| formula | symmetry | case | theory | remark | calculated band gap [eV] | experimental value |
|---|---|---|---|---|---|---|
| SrPbBr<sub>3</sub>Cl | Pmm2, orthorhombic | - | HSE06 | - | 3.6 | - |
| chalcostibite copper antimony disulfide | - | - | HSE06 with spin-orbit coupling | - | 1.6 | band gap 1.5 eV (direct, p-type) |
| gallium vanadate (GaVO<sub>4</sub>) | I-4, tetragonal | - | vdW-DF-C09 | - | 3.6 | - |
| HP-LaPdSn | - | +4.5% uniaxial strain along [11-20] | HSE06 | - | 0.0 | - |
| UO2Cl2·H2O | P21/m | - | HSE06 | - | 4.2 | - |
| AcCu<sub>2</sub>GaS<sub>4</sub> | I222, orthorhombic | - | HSE06 | - | 1.6 | - |
| ordered HgSe<sub>0.75</sub>Te<sub>0.25</sub> | R3m, rhombohedral | - | OFR2 | - | 0.0 | - |
| C24H16N8O12 | P-1 | - | r2SCAN+rVV10 | - | 1.8 | - |
| Ru<sub>7</sub>Rh | P-6m2, hexagonal | - | HSEsol+SOC | - | 0.0 | - |
| YBS<sub>3</sub> | C2/m, monoclinic | - | GW (G0W0@HSE06) | - | 2.9 | - |
| TbHoO<sub>2</sub>(OH)<sub>2</sub> | Pm, monoclinic | - | r2SCAN | 4f levels left out | 4.6 | - |
| ScIrRh<sub>2</sub> | P4/mmm, tetragonal | - | HSE06 | - | 0.0 | - |
| In<sub>3</sub>ZrCl<sub>7</sub> | Cm, monoclinic | - | HSE06 | - | 2.5 | - |
| SrCu<sub>2</sub>Al<sub>3</sub> | P6/mmm, hexagonal | on the lattice of SrAg2Al3 | LDA | - | 0.0 | - |
| CsAlS<sub>2</sub> | C2/c, monoclinic | +2.4% uniaxial strain along [010], other dimensions held | HSE06 | - | 4.3 | - |
| α-magnesium sulfate | - | at 7.5 GPa | PBEsol | - | 6.1 | - |
| ScAuIn | P63/mmc | - | r2SCAN | - | 0.0 | - |
| In5Ga3As8 | Pm | - | HSE06 | - | 0.5 | - |
| spinel mercury chromium sulfide | - | - | r2SCAN+D3 | D3 may have made this false | 0.4 | optical gap 1.4 eV (optical absorption edge) |
| C<sub>12</sub>H<sub>18</sub>Br<sub>2</sub>N<sub>2</sub>O<sub>2</sub> | P-1, triclinic | - | HSE06 | - | 2.7 | - |
| Zr3NbFe2 | P4/mmm | - | HISS | - | 0.0 | - |
| BaPb<sub>4</sub>Te<sub>5</sub> | Immm, orthorhombic | - | HSE06 | - | 1.7 | - |
| Rb<sub>2</sub>LiNbSe<sub>4</sub> | Fddd, orthorhombic | - | HSE06 | - | 2.5 | - |
| PrOsPO | P4/nmm, tetragonal | - | HSE06 | 4f levels left out | 0.0 | - |
| elpasolite K2LiScF6 | Fm-3m | - | HSE06 | - | 9.5 | - |
| C20H12CuN2O4 | C2/c | - | HSE06 | - | 3.4 | - |
| NiGeS<sub>3</sub> | C2/m, monoclinic | - | HSE06 | - | 2.5 | - |
| Hf<sub>2</sub>ZrO<sub>3</sub>N<sub>2</sub> | Cmcm, orthorhombic | - | HSE06 | - | 4.4 | - |
| NpRh8 | I4/mmm | - | r2SCAN | - | 0.0 | - |
| Ca<sub>3</sub>La<sub>3</sub>YS<sub>8</sub> | R-3m, rhombohedral | - | HSE06 | - | 0.0 | - |
| ruthenium ditelluride (RuTe<sub>2</sub>) | Pa-3, cubic | - | HSEsol | - | 0.7 | band gap 0.39 eV (single crystal, optical absorption) |
| AgGaSnO<sub>4</sub> | I-4, tetragonal | on the lattice of AgScSnO4 | r2SCAN+D3(BJ) | - | 1.0 | - |